First-principles data

- tetragonal Sc₂AuGa₂ (P4/mbm, #127): r2SCAN modulus of rigidity (G) 64.1 GPa, Young's modulus 159 GPa, Poisson's ratio ν 0.24, density 7.66 g/cm3, bulk modulus B 102 GPa, universal anisotropy factor AU 0.17
- orthorhombic Y₅Co₂Sb (Fmmm, #69): r2SCAN modulus of rigidity (G) 27.8 GPa, Young's modulus 72.3 GPa, Poisson's ratio ν 0.30, density 5.72 g/cm3, bulk modulus B 60.5 GPa, universal anisotropy factor AU 1.3
- tetragonal Hf₂TiPd₄Sb₄ (I-42m, #121): r2SCAN modulus of rigidity (G) 45.1 GPa, Young's modulus 120 GPa, Poisson's ratio ν 0.33, density 8.99 g/cm3, bulk modulus B 116 GPa, universal anisotropy factor AU 0.25
- V5GeSi2 (I4/mcm): r2SCAN modulus of rigidity (G) 127 GPa, Young's modulus 313 GPa, Poisson's ratio ν 0.23, density 6.01 g/cm3, bulk modulus B 196 GPa, universal anisotropy factor AU 0.07
- monoclinic Cd₂P₃I (C2/c, #15): r2SCAN modulus of rigidity (G) 28.8 GPa, Young's modulus 73.0 GPa, Poisson's ratio ν 0.27, density 5.08 g/cm3, bulk modulus B 51.4 GPa, universal anisotropy factor AU 0.21
- triclinic C₂₆H₃₀Co₂N₁₆O₆ (P-1, #2): r2SCAN+rVV10 modulus of rigidity (G) 6.9 GPa, Young's modulus 18.5 GPa, Poisson's ratio ν 0.33, density 1.69 g/cm3, bulk modulus B 16.0 GPa, universal anisotropy factor AU 2.3
- hexagonal ZrReSi (P-62m, #189): r2SCAN modulus of rigidity (G) 139 GPa, Young's modulus 345 GPa, Poisson's ratio ν 0.24, density 10.6 g/cm3, bulk modulus B 220 GPa, universal anisotropy factor AU 0.15
- trigonal Sc₈B₈N₃Cl (P3m1, #156): r2SCAN modulus of rigidity (G) 158 GPa, Young's modulus 364 GPa
- orthorhombic Co₇Ni₈Ga (Pmm2, #25): r2SCAN modulus of rigidity (G) 85 GPa, Young's modulus 224 GPa
- tetragonal TaPd₂Pt (I4/mmm, #139): r2SCAN modulus of rigidity (G) 97.8 GPa, Young's modulus 259 GPa, Poisson's ratio ν 0.33, density 15.9 g/cm3, bulk modulus B 247 GPa, universal anisotropy factor AU 0.71
- orthorhombic OsSn₂ (Cmce, #64): r2SCAN modulus of rigidity (G) 54 GPa, Young's modulus 142 GPa
- orthorhombic SrIrAs₂ (Cmcm, #63): r2SCAN modulus of rigidity (G) 34.0 GPa, Young's modulus 90.7 GPa, Poisson's ratio ν 0.33, density 8.33 g/cm3, bulk modulus B 90.3 GPa, universal anisotropy factor AU 0.34
- monoclinic Gd₂Zr₂O₇ (gadolinium zirconate) (C2/m, #12): r2SCAN modulus of rigidity (G) 25.0 GPa, Young's modulus 69.4 GPa, Poisson's ratio ν 0.39, density 5.48 g/cm3, bulk modulus B 87.9 GPa, universal anisotropy factor AU 9.5; vs measured: Gd2Zr2O7 (Fd-3m): shear modulus = 80 GPa (powder), Young's modulus = 236 GPa (ultrasonic pulse-echo), Poisson's ratio = 0.274 (ultrasonic pulse-echo); Gd2Zr2O7 (pyrochlore, Fd-3m): bulk modulus = 178 GPa
- tetragonal Pt₂Ge (I4/mmm, #139): r2SCAN modulus of rigidity (G) 56 GPa, Young's modulus 154 GPa
- orthorhombic SrAgGa₂Ge (Imm2, #44): r2SCAN modulus of rigidity (G) 31.7 GPa, Young's modulus 81.2 GPa, Poisson's ratio ν 0.28, density 6.38 g/cm3, bulk modulus B 61.2 GPa
- orthorhombic La₃Ni₂Si₂ (Immm, #71): r2SCAN modulus of rigidity (G) 24.1 GPa, Young's modulus 64.7 GPa, Poisson's ratio ν 0.34, density 6.06 g/cm3, bulk modulus B 69.0 GPa, universal anisotropy factor AU 1.0
- orthorhombic SrNi₂In₅ (Immm, #71): r2SCAN modulus of rigidity (G) 35.5 GPa, Young's modulus 90.4 GPa, Poisson's ratio ν 0.27, density 7.32 g/cm3, bulk modulus B 65.0 GPa, universal anisotropy factor AU 0.21
- triclinic CaAsSe₃ (P1, #1): r2SCAN+rVV10 modulus of rigidity (G) 12.2 GPa, Young's modulus 31.6 GPa, Poisson's ratio ν 0.29, density 4.44 g/cm3, bulk modulus B 23.3 GPa, universal anisotropy factor AU 2.5
- C16H20Co3N14O12 (P-1): r2SCAN+rVV10 modulus of rigidity (G) 11.7 GPa, Young's modulus 30.1 GPa, Poisson's ratio ν 0.29, density 2.05 g/cm3, bulk modulus B 22.1 GPa, universal anisotropy factor AU 1.6
- orthorhombic Mn₅Ni (Amm2, #38): r2SCAN modulus of rigidity (G) 57.9 GPa, Young's modulus 144 GPa, Poisson's ratio ν 0.25, density 6.88 g/cm3, bulk modulus B 95.3 GPa, universal anisotropy factor AU 0.37
- orthorhombic VMoO₅ (vanadyl molybdate) (Pmn2₁, #31): r2SCAN+rVV10 modulus of rigidity (G) 49 GPa, Young's modulus 129 GPa
- Tl2W2O7 (P21/c): r2SCAN+U+rVV10 modulus of rigidity (G) 31 GPa, Young's modulus 81 GPa
- hexagonal Ti₃Mo₂Si₃C (P6₃/mcm, #193): r2SCAN modulus of rigidity (G) 132 GPa, Young's modulus 326 GPa
- orthorhombic Hf₂TiN (Immm, #71): r2SCAN modulus of rigidity (G) 89.7 GPa, Young's modulus 228 GPa, Poisson's ratio ν 0.27, density 10.7 g/cm3, bulk modulus B 165 GPa, universal anisotropy factor AU 0.25